Computed values

## Bi$_{3}$RbTeTi$_{3}$ (R$\bar{3}$m)
r2SCAN meta-GGA results
ρ: 7.30 g/cm^3
crystal binding energy relative to isolated atoms: 3.46 eV/atom
DOS(E$_{F}$): 0.416 per eV per atom

## AsGa$_{3}$O$_{12}$P$_{2}$ (C2)
GGA-PBEsol results
volume: 13 Å3/atom

## CNCl (R3m)
r2SCAN+D4 results
calculated lowest direct bandgap: 6.38 eV

## As$_{2}$BaSn$_{2}$ (P$\bar{3}$m1)
HSE06 hybrid DFT results
magnetic moment: 0.0 Bohr magnetons per atom

## BaO$_{3}$Sb (P$\bar{1}$)
r2SCAN meta-GGA results
static k value: 32

## F$_{2}$ILiO$_{2}$ (Cmcm)
r2SCAN+rVV10 results
maximum zone-center phonon frequency without the nonanalytic correction: 863 cm^-1
position of the strongest Raman peak between 120 and 400 cm⁻¹: 130 cm^-1
absolute Raman efficiency of the dominant line in the 120–400 cm⁻¹ window: 99.0 10⁻⁹ per cm and steradian
differential Raman cross-section per unit volume summed over all non-LO lines between 120 and 400 cm⁻¹: 188.1 10⁻⁹ per cm and steradian
peak area of the strongest Raman mode in the 120–400 cm⁻¹ region normalized to the area of the entire spectrum: 7 %

## lanthanum tungsten nitride (LaWN$_{3}$) (Pna2$_{1}$)
HSE06 hybrid DFT results
calculated lowest direct bandgap: 1.37 eV
experimental value: LaWN3 (R3c): smallest direct gap = 2.2 eV (powder)

## alpha-IrV
r2SCAN+rVV10 results
formation enthalpy: -0.6 eV/atom

## CuZr (Pm-3m), +1% biaxial strain in the (111) plane
GGA-PBE results
remark: doubtful: the average over energy may be far from the value at the Fermi level itself, and can even change the other way
average DOS within approximately ±0.2 eV of the Fermi level: 1.388 states/eV per atom

## HfTaGe (P4/nmm)
r2SCAN meta-GGA results
ρ: 13.11 g/cm^3
crystal binding energy relative to isolated atoms: 6.68 eV/atom
DOS(E$_{F}$): 0.351 per eV per atom

## thorium monoarsenide (ThAs) (Fm$\bar{3}$m)
phonons alone in r2SCAN, at 300 K results
electron mean free path at room temperature: 7.3 nm

## CdHgS$_{2}$ (P3m1), neutral Hg monovacancy (site 2 of 3), 36-atom supercell, elemental reference states
WC results
E$_{f}$: 2.9 eV